Computed values

TaW$_{3}$Se$_{8}$ (space group P$\bar{6}$m2), neutral selenium on the tungsten site (SeW) (site 2 of 2), 36-atom supercell
functional: rev-vdW-DF2
density of states within about 0.4 eV of the Fermi energy: 0.297 states/eV per atom

SiClF$_{3}$ (space group P2$_{1}$)
functional: vdW-DF2
mean atomic volume: 19.0 Å³ per atom

Ti2CuAl (space group P4/mmm)
functional: EAM (force field)
lowest zone-center optical phonon frequency (negative if imaginary): 138.9 cm^-1

(110) zinc blende GaSb surface (space group F$\bar{4}$3m), slab thickness = 8.6 Å
functional: LDA
surface ionisation energy: 4.65 eV
experiment: surface ionisation energy 4.91 eV ((110) face)

Ga2B4O9 (space group C2/m)
functional: r2SCAN
total (electronic + ionic) dielectric constant: 6.1

Ga$_{2}$TeSe (space group P$\bar{6}$m2), under 2 GPa pressure
functional: MACE-MPA-0+D3(BJ) (machine-learned potential)
lowest zone-center optical phonon frequency (negative if imaginary): 24.86 cm^-1

MgCu$_{2}$Al (space group P6$_{3}$/mmc)
functional: r2SCAN, for the best-conducting or the mean polarisation
remark: above a zero of ε1 at 2.93 eV that is too damped to count
energy of the lowest-lying plasmon mode for the most conducting or the mean polarization: 14.56 eV

Cd$_{5}$S$_{3}$Se$_{2}$ (space group R3m), antimony on the selenium site (SbSe) (site 1 of 2), x_Sb = 12.5%
functional: LDA
remark: doubtful: the moment doesn't fit the electron count, so bands are partly filled on this k-mesh
total spin magnetic moment of the cell: 0.595 μB
largest single-site spin moment (m$_{max}$): 0.130 μB

(001) CsRu$_{2}$As$_{2}$ surface (space group I4/mmm)
functional: PBE
γ$_{surf}$: 0.25 J/m^2

PbF2 (space group Fm-3m), start: r²SCAN
functional: G0W0@r2SCAN
smallest direct energy gap from single-shot GW with r²SCAN orbitals and eigenvalues: 7.27 eV
difference between the direct and fundamental band gaps (G0W0 from r2SCAN): 0.16 eV
experiment: band gap 5.0 eV (cubic)

Pb$_{3}$(BO$_{3}$)$_{2}$ (space group C2/m)
functional: r2SCAN
electron DOS mass: 1.65 m₀
lightest principal electron mass: 0.43 m₀
electron effective mass in the heaviest direction: 1.20 m₀
interband spacing to the next-higher band at the electron band edge: 0.71 eV
m*$_{DOS}$,h: 3.30 m₀
m$_{h}$* along the lightest direction: 0.61 m₀

Y$_{4}$AsS$_{3}$ (space group I4/mmm)
functional: PBEsol with the coupling to phonons
linear specific heat coefficient: 10.78 mJ/(mol K²)